DFT results

ZnSiO3 (R32) (-1.5% biaxial strain in the (0001) plane) was studied in SevenNet-l3i5 (machine-learned potential), where its energy relative to the unstrained cell equals 5.859 meV/atom and its mean in-plane stress, positive in tension equals -6.879 GPa.

Within r²SCAN, Zr<sub>3</sub>PSe<sub>3</sub> (No. 11) is found to have an interband ε2 (0.5 eV) of 19, an interband ε2 (0.75 eV) of 17, an interband ε2 (1 eV) of 18, an interband ε2 (1.25 eV) of 15, an interband ε2 (1.5 eV) of 12 and an interband ε2 (2 eV) of 11.

The (100) surface of Al<sub>2</sub>Hf<sub>3</sub> (No. 136) (11.2 Å film) was studied in HISS (remark: doubtful: it includes the strain energy of another functional's geometry), where its surface energy equals 2.22 J/m².

TbGdO<sub>2</sub>Br<sub>2</sub> (No. 99) was studied in HSE (remark: 4f levels left out), where its calculated band gap equals 5.57 eV.

Within r2SCAN+U+rVV10, CoI<sub>2</sub>·2H<sub>2</sub>O (No. 2) is found to have a calculated least direct gap of 2.21 eV and a calculated band gap with spin-orbit coupling of 2.13 eV.

Within PBEsol+U, AgPt<sub>4</sub>Eu (No. 216) (remark: not the ground state) is found to have a spin polarisation near the Fermi level of 12.77 % and a largest spin moment on one atom of 6.643 μB.

CoOsZrHf (No. 216) was studied in r²SCAN, where its density equals 12.74 g/cm³, its mean distance to the nearest neighbour equals 2.800 Å, its lattice constant a equals 6.467 Å and its mean distance from the Os site to its 8 nearest neighbours equals 2.800 Å.

hcp hafnium (at 600 K) was studied in r²SCAN, where its cubic forces at classical thermal displacements percent of harmonic equals 20, its four phonon percent of heat carrying phonons scattering equals 18 and its tunnelling percent of conductivity equals 1.

strontium pyroniobate (No. 36) was studied in revPBE, where its volume equals 14.7 Å³ per atom. Experimentally, Sr2Nb2O7 (Cmc21) has a volume of 13.58 Å³/atom (diffraction).

ScRb<sub>3</sub>Sb<sub>2</sub>Te<sub>6</sub> (No. 12) was studied in r2SCAN + spin-orbit coupling, where its valence spin splitting equals 0.00 meV, its valence spin splitting coefficient α equals 0.00 eV Å, its conduction spin splitting equals 0.00 meV and its conduction spin splitting coefficient α equals 0.00 eV Å.

CsZnSbTe3 (P21/m) (temperature: 300) was studied in Boltzmann equation in PET-MAD, on a structure that the potential relaxed and DFT didn't, where its mean lattice thermal conductivity at 300 K by the Boltzmann equation in a learned potential equals 0.59 W/(m K), its lattice thermal conductivity in its best direction at 300 K by the Boltzmann equation in a learned potential equals 1.01 W/(m K), its lattice thermal conductivity in its worst direction at 300 K by the Boltzmann equation in a learned potential equals 0.30 W/(m K), its ratio of the best direction's lattice thermal conductivity to the worst's at 300 K by the Boltzmann equation in a learned potential equals 3.34, its mean lattice thermal conductivity with one isotope of each element at 300 K by the Boltzmann equation in a learned potential equals 0.60 W/(m K) and its mean width of the phonons, as a share of their frequency, at 300 K by the Boltzmann equation in a learned potential equals 4.20 %.

TiNpKO<sub>5</sub> (No. 15) was studied in r²SCAN, where its nearest neighbours (Ti–O) equals 1.80 Å, its nearest neighbours (Np–O) equals 2.08 Å and its nearest neighbours (K–O) equals 2.63 Å.

Within r2SCAN+rVV10, the (11-22) surface of lithium telluride (No. 194) is found to have a surface ionization energy of 5.11 eV.

Within r2SCAN with HSE06 band edges, F incorporated on the O sublattice (F<sub>O</sub>) in V<sub>2</sub>O<sub>11</sub>Se<sub>2</sub> (No. 15) (site 8f at 0.15 0.12 0.91) (remark: further charges may be stable) is found to have a zero phonon line (hole capture at charge 0) of 2.42 eV, a relaxation energy (hole capture at charge 0) of 0.74 eV, a mean phonon energy (hole capture at charge 0) of 89 meV, a lower bound on the Huang Rhys factor (hole capture at charge 0) of 8.4, a classical barrier to nonradiative capture (hole capture at charge 0) of 0.96 eV and an emission peak if radiative (hole capture at charge 0) of 1.68 eV.

Within r2SCAN+rVV10, TaSnTe<sub>2</sub> (No. 187) is found to have a mean Bader charge (Sn) of 0.24 e, a mean Bader charge (Ta) of 1.19 e and a mean Bader charge (Te) of -0.71 e.

Gd<sub>2</sub>LiCsO<sub>4</sub> (No. 63) was studied in r²SCAN, where its Curie Weiss temperature equals -19 K.

Cu<sub>2</sub>Mg<sub>2</sub>Ca<sub>3</sub>As<sub>4</sub> (No. 164) (at 600 K) was studied in r²SCAN, where its lattice thermal conductivity equals 2.0 W/(m K), its isotopically pure lattice thermal conductivity equals 2.0 W/(m K), its lattice thermal conductivity in 100 nm grains equals 1.7 W/(m K), its lattice thermal diffusivity equals 1.0 mm²/s, its isochoric heat capacity equals 1.92 MJ/(m³ K) and its heat capacity weighted anharmonic linewidth percent of frequency equals 3.0.

Within r²SCAN, Sr2Pt4Ge3Bi (P-4m2) is found to have a permittivity at 633 nm (ε1) of -6.3 and a permittivity at 633 nm (ε2) of 16.

Within r²SCAN, Zr6MnSi2 (P-62m) is found to have a mean Bader basin volume (Zr) of 17.3 Å³, a mean Bader basin volume (Mn) of 22.6 Å³ and a mean Bader basin volume (Si) of 25.8 Å³.

Within GGA-PBEsol, Co<sub>13</sub>Rh<sub>3</sub> (No. 35) (-2% biaxial strain in the (010) plane) (remark: doubtful) is found to have an energy relative to the unstrained cell of 15.05 meV/atom.

C<sub>10</sub>H<sub>11</sub>N<sub>3</sub>O<sub>2</sub> (No. 2) was studied in r2SCAN+rVV10, where its distance to the next valence band equals 0.05 eV.

Within PBEsol+DMFT, C<sub>6</sub>H<sub>18</sub>Cr<sub>2</sub>N<sub>12</sub> (No. 148) (-1.6% uniaxial strain along [1-100]) is found to have a largest lasting moment of a d shell in the paramagnet of 3.099 μB and a largest instantaneous moment of a d shell of 3.255 μB.

Ga<sub>12</sub>Zn<sub>6</sub>Pt (No. 148) was studied in r²SCAN, where its nearest neighbours (Pt–Ga) equals 2.54 Å and its nearest neighbours (Zn–Ga) equals 2.56 Å.

BaBiGaO4 (P21/m) was studied in r²SCAN, where its elastic constant (C46) equals -3.9 GPa.